Calculated properties

| Compound | Symmetry | Functional | Remark | Spin moment at the Mn site [μ_B] | measured |
|---|---|---|---|---|---|
| MnPS3 | C2/m | revTPSS | it relaxed far from the starting structure | 4.23 | ordered moment 4.43 μB (for Mn, by neutron diffraction) |
| CdI2-type manganese diiodide | - | r2SCANh | - | 4.61 | ordered moment 4.6 μB (trigonal, for Mn, 1.3 K) |
| Mn5Si3O12 | Ia-3d | SCAN | - | 4.37 | - |